formula & symmetry & system & functional & remark & result & expt. \\
\hline
Tb3CuSnSe7 & P63 & - & r2SCAN shifted to the HSE06 gap & 4f levels left out & calculated onset above band gap 0.26 eV; onset of direct absorption at 10 per μm 2.73 eV; direct absorption at 589 nm 0.20 per μm; efficiency of an ideal solar cell 0.5 μm thick by direct absorption 16.5 % & - \\
TiRh2 & Cmmm & +0.5% biaxial strain in the (001) plane & r2SCAN & - & lowest optical phonon at the zone centre (negative if imaginary) 98.51 cm⁻¹ & - \\
LuSi on a Si(110) substrate, with interfacial Li & - & - & r2SCAN & - & interface energy 0.64 J/m² & - \\
wolframite-type InTaO$_4$(010) covered by W(110) & - & - & r2SCAN+rVV10 & this method failed a lab check: a work of adhesion's change between two substrates & work of separation 2.12 J/m²; work of adhesion (at most twice the metal's surface energy) 2.12 J/m²; contact angle 117 degrees & - \\
uranium titanium germanide (U$_3$TiGe$_5$) & P6$_3$/mcm & - & r2SCAN & - & density 10.23 g/cm³; energy above competing phases -65 meV/atom; cohesive energy 5.04 eV/atom; states at Fermi level 0.88 per eV per atom & - \\
titanium oxide (TiO) & P$\bar{6}$2m & - & r2SCAN & - & net moment 0.00 μB per atom & - \\
SiSSe & Ima2 & +2% biaxial strain in the (010) plane & r2SCAN+rVV10 & doubtful: it relaxed to a cell whose proportions differ from the given one's by over 8% & calculated band gap 2.55 eV & - \\
hexagonal MoS$_2$(0001) with a CaF$_2$(111) overlayer & - & - & r2SCAN+rVV10 with HSE06 band edges & - & valence offset (film less substrate) -4.16 eV; conduction offset (film less substrate) 3.88 eV & - \\
potassium magnesium rhodium chloride (KMgRhCl$_6$) & P312 & - & r2SCAN+rVV10 & - & energy above hull 25 meV/atom; cohesive energy 3.49 eV/atom; density 2.71 g/cm³ & - \\
MgPd5Ag4 & P4/mmm & - & PBEsol & - & volume 15.6 Å³ per atom & - \\
substitutional Y on the Ti site at the C49-TiSi$_2$(021)/Si(110) interface & - & 1.19×10¹⁴ per cm² & r2SCAN & an idealized interface; this method failed its lab check & shift of the electron barrier (doped less clean) -0.01 eV & - \\
Cu$_2$SbSe$_4$ & P$\bar{4}$2m & - & r2SCAN & - & electrons per atom (filled shells, Cu 3d) 9.6; band centre from the Fermi level (filled shells, Cu 3d) -2.26 eV; electrons per atom (filled shells, Sb 5s) 1.5; band centre from the Fermi level (filled shells, Sb 5s) -10.42 eV; electrons per atom (filled shells, Sb 5p) 2.6; electrons per atom (filled shells, Se 4p) 4.6 & - \\
manganese silicide (MnSi) & P2$_1$3 & on the lattice of WSi & TM & - & net moment 1.04 μB per atom & unstrained MnSi (phase not stated): saturation moment per atom = 0.2 μB (helimagnet, moments aligned by field) \\
scandium iridium germanide (Sc$_6$Ir$_5$Ge) & Immm & - & r2SCAN & - & volume 16.9 Å³ per atom & - \\
palladium zirconium chloride (PdZr$_6$Cl$_{15}$) & Im$\bar{3}$m & - & r2SCAN+rVV10 & - & nearest neighbours (Zr–Cl) 2.56 Å; nearest neighbours (Pd–Zr) 2.57 Å & - \\
SnGe$_2$SiSe$_8$ & P$\bar{4}$ & -1% biaxial strain in the (100) plane & HSE06 & - & calculated band gap 2.70 eV & - \\
Hf-Ti-Mo-Zn compound HfTiMoZn & P4mm & - & r2SCAN & - & mean Bader basin volume (Hf) 15.6 Å³; mean Bader basin volume (Ti) 11.3 Å³; mean Bader basin volume (Mo) 21.6 Å³; mean Bader basin volume (Zn) 19.3 Å³ & - \\
Ga$_2$In$_4$Se$_5$S & P3m1 & at 6 GPa & LDA & - & calculated smallest direct gap 0.441 eV & - \\
cubic Cs2NaAlF6 & Fm-3m & - & PET-OMat-S (machine-learned potential) & - & lowest optical phonon at the zone centre (negative if imaginary) 78.86 cm⁻¹ & - \\
GeBiS & C2/m & - & vdW-DF-cx & doubtful: it includes the strain energy of another functional's geometry & energy of formation -0.21 eV per atom & - \\
GaIn$_3$P$_3$Sb & R3m & -3% uniaxial strain along [1-100] & PET-OMat-S (machine-learned potential) & without LO-TO splitting & top optical phonon 335 cm⁻¹ & - \\
film of Cu$_2$O(111) on 6H SiC(0001)B & - & - & r2SCAN+rVV10 & - & work of separation 4.41 J/m²; shortest distance across 1.87 Å; interface dipole -1.57 eV & - \\
yttrium manganese ruthenium silicide (YMnRuSi$_2$) & I$\bar{4}$m2 & (001)-oriented surface, Y termination above Si & r2SCAN & - & work function 2.93 eV & - \\
paraelectric SbSI & - & - & diffusion Monte Carlo on cohesion (with LDA's fixed nodes) & - & cohesive energy by diffusion Monte Carlo 2.631 eV per atom & - \\
Cu$_3$SbTe$_4$ & I$\bar{4}$2m & O in an interstitial position (O$_\text{i}$) & r2SCAN+rVV10 & - & volume that one added O atom takes up 7.0 Å³; change of the cell's net moment with one O atom added 0.00 μB & - \\
Sc-Ir-Zn compound Sc$_3$Ir$_2$Zn & P4/mmm & - & r2SCAN & - & energy of formation -0.91 eV per atom & - \\
strontium nickel niobium oxide (Sr$_2$NiNbO$_6$) & I4/m & - & PBEsol+DMFT at 600 K & - & magnetic ions' share of the states at the poorer edge of the gap by DMFT, taken as 0 if there is no gap or a wide band sets it 0.00 % & - \\
MoNbTaSi6 & P2 & - & PBEsol & - & elastic Debye temperature 633.0 K & - \\
strontium manganese oxide (Sr$_2$Mn$_2$O$_5$) & Pbam & - & HSE06 & - & volume 12.5 Å³ per atom & volume = 12.58 Å³/atom (diffraction) \\
Ca2HfTaAs4 & P2/m & - & r2SCAN & - & states at the Fermi level 0.30 per eV per atom & - \\
calcium scandium niobium oxide (Ca$_2$ScNbO$_6$) & C2/m & - & r2SCAN & - & volume 12.3 Å³ per atom & - \\
tantalum vanadium germanide (Ta$_2$V$_3$Ge) & P6$_3$/mmc & - & r2SCAN & - & elastic constant (C11) 266 GPa; elastic constant (C12) 143 GPa; elastic constant (C13) 155 GPa; elastic constant (C33) 376 GPa; elastic constant (C44) 71.8 GPa & - \\